With harmonic phonons in HSE06 (with PBEsol+U's Born charges), we obtain for monoclinic strontium iridium oxide (Sr2Ir3O8) (C2/m) (element: Sr) a high-to-low edge ratio of the lowest-lying vibrational band gap with the HSE06 hybrid functional (1 for a gapless spectrum) of 1.07, a ZPE (HSE06) of 67.7 meV/atom, a vibrational entropy at 298 K (HSE06) of 257 J/(mol K), a harmonic vibrational specific heat Cv at T = 298 K calculated with HSE06 of 244 J/(mol K), a centroid of the Sr partial vibrational density of states (VDOS) in HSE06 of 142 1/cm and a HSE06 mean force constant of Sr of 118 N/m.

Calculations on tetragonal Os2FeSrBa4O12 (P4) (element: Sr) with HSE06, harmonic yield a high-to-low edge ratio of the lowest-lying vibrational band gap with the HSE06 hybrid functional (1 for a gapless spectrum) of 1.02, a ZPE (HSE06) of 53.8 meV/atom, a vibrational entropy at 298 K (HSE06) of 510 J/(mol K), a centroid of the Sr partial vibrational density of states (VDOS) in HSE06 of 179 1/cm, a HSE06 mean force constant of Sr of 191 N/m and an rms vibrational amplitude of strontium along a single axis at 0 K with the HSE06 hybrid functional of 0.036 Å.

Calculations on wurtsalt ZrZnN2 with harmonic phonons in HSE06 (as a correction to r²SCAN's) yield a high-to-low edge ratio of the lowest-lying vibrational band gap with the HSE06 hybrid functional (1 for a gapless spectrum) of 1.12, a ZPE (HSE06) of 64.2 meV/atom, a vibrational entropy at 298 K (HSE06) of 81.2 J/(mol K) and a harmonic vibrational specific heat Cv at T = 298 K calculated with HSE06 of 77.2 J/(mol K).

With harmonic phonons in HSE06 (as a correction to r²SCAN's), we obtain for orthorhombic zinc beryllium oxide (ZnBeO2) (Pna21) a high-to-low edge ratio of the lowest-lying vibrational band gap with the HSE06 hybrid functional (1 for a gapless spectrum) of 1.4, a ZPE (HSE06) of 86.5 meV/atom, a vibrational entropy at 298 K (HSE06) of 56.0 J/(mol K) and a harmonic vibrational specific heat Cv at T = 298 K calculated with HSE06 of 65.6 J/(mol K).

Calculations on monoclinic lithium yttrium sulfide (Li5YS4) (P2/m) (element: Li) with harmonic phonons in HSE06 (as a correction to r²SCAN's) yield a high-to-low edge ratio of the lowest-lying vibrational band gap with the HSE06 hybrid functional (1 for a gapless spectrum) of 1, a ZPE (HSE06) of 47.9 meV/atom, a vibrational entropy at 298 K (HSE06) of 243 J/(mol K), a harmonic vibrational specific heat Cv at T = 298 K calculated with HSE06 of 216 J/(mol K), a centroid of the Li partial vibrational density of states (VDOS) in HSE06 of 313 1/cm and a HSE06 mean force constant of Li of 45.2 N/m.

Calculations on bixbyite-type aluminum oxide (Al2O3) with harmonic phonons in HSE06 (as a correction to r²SCAN's) yield a high-to-low edge ratio of the lowest-lying vibrational band gap with the HSE06 hybrid functional (1 for a gapless spectrum) of 1, a ZPE (HSE06) of 91.8 meV/atom, a vibrational entropy at 298 K (HSE06) of 53.0 J/(mol K) and a harmonic vibrational specific heat Cv at T = 298 K calculated with HSE06 of 79.5 J/(mol K). In experiments on Al2O3 (R-3c), the standard entropy is 50.9 J/(mol K) (298.15 K, evaluated compilation). In experiments on Al2O3 (phase not stated), the heat capacity is 79 J/(mol K) (single crystal, at 273 or 293 K).

Calculations on tetragonal magnesium cadmium selenide (MgCdSe2) (P-4m2) with harmonic phonons in HSE06 (as a correction to r²SCAN's) yield a high-to-low edge ratio of the lowest-lying vibrational band gap with the HSE06 hybrid functional (1 for a gapless spectrum) of 1.28, a ZPE (HSE06) of 29.0 meV/atom, a vibrational entropy at 298 K (HSE06) of 150.0 J/(mol K) and a harmonic vibrational specific heat Cv at T = 298 K calculated with HSE06 of 94.0 J/(mol K).

With harmonic phonons in HSE06 (as a correction to r²SCAN's), we obtain for tetragonal zirconium silicate (ZrSiO4) (I41/amd) a high-to-low edge ratio of the lowest-lying vibrational band gap with the HSE06 hybrid functional (1 for a gapless spectrum) of 1.06, a ZPE (HSE06) of 89.4 meV/atom, a vibrational entropy at 298 K (HSE06) of 84.6 J/(mol K) and a harmonic vibrational specific heat Cv at T = 298 K calculated with HSE06 of 98.4 J/(mol K). Experimentally, ZrSiO4 (I41/amd) has a standard entropy of 84 J/(mol K) (zircon, 298 K) and a heat capacity of 101 J/(mol K) (zircon, 294 to 324 K, mean over range).

Calculations on cubic Mg2Ge3O8 (P4332) (element: O) with harmonic phonons in HSE06 (as a correction to r²SCAN's) yield a high-to-low edge ratio of the lowest-lying vibrational band gap with the HSE06 hybrid functional (1 for a gapless spectrum) of 1.04, a ZPE (HSE06) of 80.8 meV/atom, a vibrational entropy at 298 K (HSE06) of 187 J/(mol K), a harmonic vibrational specific heat Cv at T = 298 K calculated with HSE06 of 225 J/(mol K), an average vibrational frequency of oxygen atoms with the HSE06 hybrid functional of 511 1/cm and a HSE06 mean force constant of O of 281 N/m.

Calculations on In3Te4 (R-3m) with harmonic phonons in HSE06+D3 (as a correction to r²SCAN+rVV10's) yield a high-to-low edge ratio of the lowest-lying vibrational band gap with the HSE06 hybrid functional (1 for a gapless spectrum) of 1, a ZPE (HSE06) of 18.5 meV/atom, a vibrational entropy at 298 K (HSE06) of 325.5 J/(mol K) and a harmonic vibrational specific heat Cv at T = 298 K calculated with HSE06 of 170.8 J/(mol K).

Calculations on orthorhombic protactinium niobium oxide (PaNbO5) (Pbcm) (element: O) with harmonic phonons in HSE06 (as a correction to r²SCAN's) yield a high-to-low edge ratio of the lowest-lying vibrational band gap with the HSE06 hybrid functional (1 for a gapless spectrum) of 1, a ZPE (HSE06) of 64.2 meV/atom, a vibrational entropy at 298 K (HSE06) of 146.3 J/(mol K), a harmonic vibrational specific heat Cv at T = 298 K calculated with HSE06 of 136.5 J/(mol K), an average vibrational frequency of oxygen atoms with the HSE06 hybrid functional of 400 1/cm and a HSE06 mean force constant of O of 200 N/m.

Calculations on monoclinic AuAsO4 (C2/c) with harmonic phonons in HSE06 (as a correction to r²SCAN's) yield a high-to-low edge ratio of the lowest-lying vibrational band gap with the HSE06 hybrid functional (1 for a gapless spectrum) of 1.24, a ZPE (HSE06) of 77.1 meV/atom, a vibrational entropy at 298 K (HSE06) of 121.2 J/(mol K) and a harmonic vibrational specific heat Cv at T = 298 K calculated with HSE06 of 105.6 J/(mol K).